First-principles data

At the PET-MAD, harmonic, on a structure that the potential relaxed and DFT didn't level, orthorhombic AlZnSc [Imma, #74] shows an edge ratio ν<sub>high</sub>/ν<sub>low</sub> of the lowest-lying vibrational band gap predicted by an ML potential (1 for a gapless spectrum) of 1, a MLIP zero-point energy E<sub>ZPE</sub> of 36.8 meV atom⁻¹ and a MLIP vibrational entropy S<sub>vib</sub> at 298 K of 86.4 J/(mol K). According to PET-OMAD-S (machine-learned potential), trigonal AlInP<sub>2</sub> [P3m1, #156] has an entropy at 298.15 K of 109.24 J/(mol K). According to DFT (PBEsol), cubic VTa<sub>3</sub> [Fm-3m, #225] has a mean coefficient of linear thermal expansion at T = 300 K of 7.188 ×10⁻⁶ K⁻¹, an overall Grueneisen parameter (T = 300 K) of 1.750, a heat capacity at 300 K under constant pressure of 101.20 J/(mol K) and an entropy at 298.15 K of 154.52 J/(mol K). At the DFT (PBEsol) level, trigonal Al<sub>3</sub>Pt<sub>2</sub> [P-3m1, #164] shows a lowest zone-center optical phonon frequency (negative if imaginary) of 111.3 cm-1, a mean coefficient of linear thermal expansion at T = 300 K of 9.042 ×10⁻⁶ K⁻¹, an overall Grueneisen parameter (T = 300 K) of 1.902, a heat capacity at 300 K under constant pressure of 115.25 J/(mol K) and an entropy at 298.15 K of 148.35 J/(mol K). In the lab, SrRuO3 (Pnma) shows a Sommerfeld coefficient of 30 mJ/(mol K²) (from 1 to 7 K, by relaxation calorimetry, on a polycrystal). At the PBEsol+DMFT at 600 K level, cubic perovskite monostrontium ruthenate (SrRuO3) (double counting: following, kelvin: 600) shows a magnetic-ion character at the poorer band edge in DMFT, set to 0 if gapless or if a wide band determines the gap of 0.0 % and an electronic heat capacity coefficient by DMFT of 39.0 mJ/(mol K²). At the PBEsol, quasi-harmonic to first order, at constant pressure level, hexagonal MoZrC<sub>2</sub> [P6<sub>3</sub>/mmc, #194] shows a PBEsol specific heat at constant pressure at 300 K of 71.2 J/(mol K). At the PBEsol, harmonic, at constant volume level, Hf2TaGe2 [P4/mbm] (element: Ge) shows an isochoric heat capacity at T = 298 K from harmonic lattice dynamics (DFT-PBEsol) of 117.5 J/(mol K). Experiment gives Ag (Fm-3m) a linear thermal expansion coefficient of 18.9 10⁻⁶/K (fcc), a Grüneisen parameter of 2.4 (300 K, nominal value), a heat capacity of 6.01 cal/(mol K) and a standard entropy of 42.55 J/(mol K) (native silver, 298 K). According to DFT (PBEsol), elemental silver (Ag) has a mean coefficient of linear thermal expansion at T = 300 K of 16.84 ×10⁻⁶ K⁻¹, an overall Grueneisen parameter (T = 300 K) of 2.455, a heat capacity at 300 K under constant pressure of 25.35 J/(mol K) and an entropy at 298.15 K of 41.43 J/(mol K).